Simulation summary

| compound | space group | system | theory | remark | result | experiment |
|---|---|---|---|---|---|---|
| Hf3Ru4Sb (hafnium ruthenium antimonide) | R-3m | - | r2SCAN meta-GGA | - | Hf–Ru nearest-neighbor distance 2.75 Å; Ru–Sb nearest-neighbor distance 2.81 Å | - |
| LaEuSe2 | R-3m | - | r2SCAN+rVV10 | - | cell volume per atom 27.9 Å3/atom | - |
| AgCu2Sn2 | P-6m2 | on the lattice of PdCu2Sn2 | rVV10 | - | near-Fermi-level density of states (DOS, window half-width ≈ 0.2 eV) 0.383 states/eV per atom | - |
| CrRhP (chromium rhodium phosphide) | Pnma | - | r2SCAN meta-GGA | - | elastic stiffness constant C44 92.5 GPa; elastic stiffness constant C55 94.9 GPa; elastic stiffness constant C66 105 GPa | - |
| F-43m ZnS(110) on P-4m2 Ga2AsP(100) [zincblende (110)] | - | - | r2SCAN+rVV10 | - | reversible work per unit area to separate the interface into two free surfaces 1.62 J/m²; shortest interatomic distance across the interface 2.34 Å; interface dipole 0.00 eV | - |
| CoPSe | Pbca | - | r2SCAN meta-GGA | - | pressure derivative of the band gap 1.2 meV/GPa; theoretical band-gap deformation potential dE_g/d ln V -0.16 eV; theoretical a_V (lowest direct gap) -0.55 eV; B 138 GPa | - |
| stannite Cu2HgSiTe4 | I-42m | Si on Cu's site, in the growth that favours it most | r2SCAN+rVV10 with HSE06 band edges | - | midgap formation energy 2.03 eV | - |
| S2Se4Sn3 | Cm | +0.5% (001) biaxial strain | rVV10 | without LO-TO splitting | maximum zone-center phonon frequency (no LO-TO splitting) 273 cm⁻¹ | - |
| KAlTe2 (potassium aluminum telluride) | I4/mcm | CB electrons | HSE06 + spin-orbit coupling | - | Seebeck coefficient α for a doping density of 1e+18/cm³ at 600 K -451 μV K⁻¹; Seebeck coefficient α for a doping density of 1e+19/cm³ at 600 K -259 μV K⁻¹; Seebeck coefficient α for a doping density of 1e+20/cm³ at 600 K -115 μV K⁻¹ | - |
| TaCoSi (tantalum cobalt silicide) | Pnma | holes in the valence band | HSE06 + spin-orbit coupling | - | highest power factor normalised by the relaxation time at room temperature 1.4 ×10¹⁰ W/(m K² s); highest power factor normalised by the relaxation time at 600 K 1.7 ×10¹⁰ W/(m K² s); highest power factor normalised by the relaxation time at 900 K 1.4 ×10¹⁰ W/(m K² s) | - |
| ZrTiSi2 (zirconium titanium silicide) | Pmm2 | - | PET-MAD-S 1.6 (machine-learned potential) | without LO-TO splitting | maximum zone-center phonon frequency (no LO-TO splitting) 386 cm⁻¹ | - |
| SrLa2As2 (strontium lanthanum arsenide) | P4/mbm | - | r2SCAN+rVV10 | - | La–As nearest-neighbor distance 3.11 Å; Sr–As nearest-neighbor distance 3.15 Å | - |
| intermetallic Mg2PdZn3 | R-3m | - | r2SCAN meta-GGA | - | plasma frequency 6.38 eV; rms band velocity at the Fermi level 9.81 ×10⁵ m/s; product of resistivity and mean free path 12.6 ×10⁻¹⁶ Ω m²; min. plasma freq. 5.84 eV; largest principal plasma frequency 6.64 eV; ρ_0λ along the best axis 11.5 ×10⁻¹⁶ Ω m² | - |
| CoO7P2Sr | P2_1/c | - | r2SCAN+U | - | elastic stiffness constant C44 34.6 GPa; elastic stiffness constant C55 46.5 GPa; elastic stiffness constant C66 49.2 GPa; elastic stiffness constant C15 -13.8 GPa; elastic stiffness constant C25 -11.7 GPa; elastic stiffness constant C35 -0.2 GPa | - |
| C18H20Cl6N2Si2 | P-1 | - | r2SCAN+rVV10 | - | H–C nearest-neighbor distance 1.08 Å; closest C–C contact distance 1.34 Å; N–C nearest-neighbor distance 1.41 Å; N–Si nearest-neighbor distance 1.70 Å; Si–Cl nearest-neighbor distance 2.03 Å | - |
| intermetallic Au2InSn (11-20) surface | R3m | d_slab = 7.9 Å | r2SCAN meta-GGA | doubtful: it includes the strain energy of another functional's geometry | γ_surf 0.57 J/m² | - |
| LaNiAuSi2 (lanthanum nickel gold silicide) | I-4m2 | - | r2SCAN meta-GGA | - | absorption cross section per unit volume of a small sphere in water from 400 to 700 nm 16 μm²/μm³; absorption cross section per unit volume of a small sphere in water from 700 to 1350 nm 8.3 μm²/μm³ | - |
| RbK3Np2Te6 (rubidium potassium neptunium telluride) | C2/m | - | r2SCAN+rVV10 | - | splitting between the top valence band and the next same-spin band 0.04 eV | - |
| Rb3Dy3PaS8 | R-3m | - | r2SCAN+rVV10 | - | average QTAIM atomic volume of Rb 28.0 Å3; average QTAIM atomic volume of Dy 15.8 Å3; average QTAIM atomic volume of Pa 20.1 Å3; average QTAIM atomic volume of S 33.3 Å3 | - |
| intermetallic CaLaZnSn | F-43m | - | r2SCAN meta-GGA | - | plasma frequency 4.19 eV; rms band velocity at the Fermi level 4.98 ×10⁵ m/s; product of resistivity and mean free path 15.0 ×10⁻¹⁶ Ω m² | - |
| Ca2LaNbO6 (calcium lanthanum niobium oxide) | R3 | Zr_La center | r2SCAN with HSE06 band edges | further charges may be stable | zero-phonon line for hole capture in charge state 0 4.32 eV; relaxation energy E_rel (hole capture, initial charge 0) 0.97 eV; average vibrational quantum for hole capture by a center of charge 0 76 meV; lower limit of the Huang-Rhys parameter for hole capture at q = 0 12.8; classical hole capture barrier (q = 0) 2.88 eV; photoluminescence peak energy for radiative recombination of a valence-band hole with the defect in charge state 0 3.35 eV | - |
| K2ZnCr4O14·2H2O | P-1 | - | r2SCAN meta-GGA | - | effective mass of electrons 9.30 m_e | - |
| KLiYF5 (potassium lithium yttrium fluoride) | P2_1/c | Zr_Y center | r2SCAN with HSE06 band edges | - | luminescence band width at room temperature for capture of a hole by the defect with charge 0 0.79 eV | - |
| As4NiPd3TiZr2 | Pm | - | r2SCAN meta-GGA | - | DOS at the Fermi level 0.14 per eV per atom | - |
| Ag2CdSSe3Si | Cm | CB electrons | HSE06 + spin-orbit coupling | - | highest power factor normalised by the relaxation time at room temperature 1.6 ×10¹⁰ W/(m K² s); highest power factor normalised by the relaxation time at 600 K 4.5 ×10¹⁰ W/(m K² s); highest power factor normalised by the relaxation time at 900 K 8.0 ×10¹⁰ W/(m K² s) | - |
| In2O7Si2 | C2/m | - | r2SCANh | - | ε_inf 3.12; lowest optical phonon frequency ω_opt(Γ) 112 cm⁻¹; maximum zone-center phonon frequency with LO-TO splitting 1229 cm⁻¹ | - |
| CaAl2O4 (calcium aluminum oxide) | P2_1/m | - | HSE06 hybrid DFT | - | minimum first-shell distance around O 1.872 Å; longest O–neighbour distance in the first coordination sphere 1.986 Å | - |
| GaTi3N2 | P63/mmc | - | r2SCAN meta-GGA | - | magnetic moment 0.00 μB/atom | - |
| intermetallic LiMgPdSn | F-43m | - | r2SCAN meta-GGA | - | cell volume per atom 16.8 Å3/atom | volume = 16.54 Å³/atom (diffraction) |
| ZrWSi (zirconium tungsten silicide) | Pnma | - | r2SCAN meta-GGA | - | EFG V_zz (Zr) 2.92 ×10²¹ V/m²; asymmetry parameter of the electric field gradient at Zr 0.23; magnitude of e²qQ/h at the Zr site 12.4 MHz; highest ν_NQR(Zr) 3.69 MHz; EFG V_zz (W) -18.6 ×10²¹ V/m²; asymmetry parameter of the electric field gradient at W 0.77 | - |
| La2CoRuO6 | P21/c | - | r2SCAN+U shifted to the HSE06 gap | - | static index of refraction (electronic only) 2.34; ε_inf 5.50; refractive index at a wavelength of 589 nm 2.45; Δn (long-wavelength limit) 0.044; 589 nm birefringence 0.125; direct absorption edge (α = 1 μm⁻¹) 1.91 eV | - |
| intermetallic Sc6Li2CdGa3 | Immm | - | HSE06 hybrid DFT | - | formation enthalpy -0.43 eV atom⁻¹ | - |